Computed values

a hybrid's calculation of manganese's light (HSE06 ΔSCF on r²SCAN+U's structure, scaled to measurement) predicts that Mg2CdSe3 [I-4m2] has an energy of Mn²⁺'s emission of 2.208 eV.

a hybrid's calculation of manganese's light (HSE06 ΔSCF on r²SCAN+U's structure, scaled to measurement) gives Ca2LaCd2Ge2O8(AsO4) [Ibca] an energy of Mn²⁺'s emission of 1.75 eV.

a hybrid's calculation of manganese's light (HSE06 ΔSCF on r²SCAN+U's structure, scaled to measurement) predicts that Ca4NF5 [Immm] has an energy of Mn²⁺'s emission of 2.204 eV.

a hybrid's calculation of manganese's light (HSE06 ΔSCF on r²SCAN+U's structure, scaled to measurement) gives CaSnF$_6$ [R$\bar{3}$] an energy of Mn²⁺'s emission of 2.349 eV.

a hybrid's calculation of manganese's light (HSE06 ΔSCF on r²SCAN+U's structure, scaled to measurement) predicts that Sr$_2$MgTeO$_6$ [C2/m] has an energy of Mn²⁺'s emission of 1.994 eV.

a hybrid's calculation of manganese's light (HSE06 ΔSCF on r²SCAN+U's structure, scaled to measurement) gives wolframite-type ZnWO$_4$ an energy of Mn²⁺'s emission of 1.679 eV.

a hybrid's calculation of manganese's light (HSE06 ΔSCF on r²SCAN+U's structure, scaled to measurement) predicts that CsMgTeBr [P$\bar{4}$2m] has an energy of Mn²⁺'s emission of 2.25 eV.

a hybrid's calculation of manganese's light (HSE06 ΔSCF on r²SCAN+U's structure, scaled to measurement) predicts that MgZnSnO4 [Imma] has an energy of Mn²⁺'s emission of 2.454 eV.

a hybrid's calculation of manganese's light (HSE06 ΔSCF on r²SCAN+U's structure, scaled to measurement) gives KCaF$_3$ [Pnma] an energy of Mn²⁺'s emission of 2.22 eV.